Calculated properties

Rb3NbSeTe3 (space group R3m) was studied in DFT (PBEsol), where its formation energy per atom equals -0.82 eV/atom.
Within r2SCAN meta-GGA, In3AsTe2 (space group Immm) is found to have a formation energy per atom of -0.33 eV/atom.
TlIn2UBr8 (space group P2/m) was studied in r2SCAN+rVV10, where its formation energy per atom equals -1.08 eV/atom.
Na2NpCl6 (space group P42/mnm) was studied in r2SCAN+rVV10, where its formation energy per atom equals -2.19 eV/atom.
Within DFT (PBEsol), Hf5Ta3V4 (space group I4mm) is found to have a formation energy per atom of 0.12 eV/atom.
Within RPA@r2SCAN, Sb2CuCS2 (space group P3m1) is found to have a formation energy per atom of 0.37 eV/atom.
Within r2SCAN meta-GGA, Ag2PbInF8 (space group P-1) is found to have a formation energy per atom of -2.08 eV/atom.
CsAcMnS4 (space group P21/m) was studied in r2SCAN+rVV10, where its formation energy per atom equals -1.55 eV/atom.
Within r2SCAN+rVV10, KPb15Se16 (space group Im-3m) is found to have a formation energy per atom of -0.69 eV/atom.
FeRuP3 (space group Pnma) was studied in r2SCAN+rVV10, where its formation energy per atom equals -0.52 eV/atom.
CsInAl2Cl8 (space group R-3) was studied in r2SCAN+rVV10, where its formation energy per atom equals -1.87 eV/atom.
CsCl-type RhGa was studied in vdW-DF-cx, where its formation energy per atom equals -0.68 eV/atom. In experiments on it, the formation enthalpy is -146 kJ/mol, or -0.759 eV per atom (by direct synthesis calorimetry).
Mg2Zr2C (space group R-3m) was studied in r2SCAN meta-GGA, where its formation energy per atom equals -0.45 eV/atom.
Within r2SCAN meta-GGA, Sc6Sn2CN (space group P4/mmm) is found to have a formation energy per atom of -1.10 eV/atom.
Within SOGGA, Zr3IrCuNiAl3 (space group P-6) is found to have a formation energy per atom of -0.68 eV/atom.
SrCaSmBiO6 (space group P-1) was studied in r2SCAN meta-GGA, where its formation energy per atom equals -2.61 eV/atom.
Within r2SCAN+rVV10, La3IrBiO (space group P21/m) is found to have a formation energy per atom of -1.69 eV/atom.
Li2TiS3 (space group P-1) was studied in r2SCAN meta-GGA, where its formation energy per atom equals -1.55 eV/atom.
Ba2NiPtO6 (space group P3m1) was studied in r2SCAN meta-GGA (remark: doubtful), where its formation energy per atom equals -1.86 eV/atom.
Ag3Zn4 (space group I4/mmm) was studied in r2SCAN meta-GGA, where its formation energy per atom equals -0.02 eV/atom.
KLaSi (space group Pmmn) was studied in r2SCAN meta-GGA, where its formation energy per atom equals -0.52 eV/atom.
Within r2SCAN+rVV10, Tl2AgNpBr8 (space group P2/m) is found to have a formation energy per atom of -1.01 eV/atom.
suzukiite (BaVSi2O7) was studied in r2SCAN+U, where its formation energy per atom equals -3.08 eV/atom.
Within DFT-LDA, Zr2V2CN3 (space group Cmmm) is found to have a formation energy per atom of -1.42 eV/atom.
Rb3SrNp2O9 (space group P-3m1) was studied in r2SCAN meta-GGA, where its formation energy per atom equals -2.72 eV/atom.
Within r2SCAN+rVV10, Li2OsCl6 (space group R-3) (remark: doubtful: it includes the strain energy of another functional's geometry) is found to have a formation energy per atom of -1.30 eV/atom.
Within revTPSS, Cu3Ti (space group Fm-3m) is found to have a formation energy per atom of -0.06 eV/atom.
Li2Y2FeS5 (space group P-1) was studied in r2SCAN meta-GGA, where its formation energy per atom equals -1.78 eV/atom.
Within r2SCAN meta-GGA, TlAg2PbF8 (space group P2/m) is found to have a formation energy per atom of -1.83 eV/atom.
Within SevenNet-l3i5 (machine-learned potential), YPt2Al (space group R-3m) is found to have a formation energy per atom of -1.15 eV/atom.
Au3Ag4Cu2In3 (space group P3m1) was studied in SevenNet-l3i5 (machine-learned potential), where its formation energy per atom equals 0.06 eV/atom.
Zr2Co3CuAl2 (space group P3m1) was studied in r2SCAN meta-GGA, where its formation energy per atom equals -0.37 eV/atom.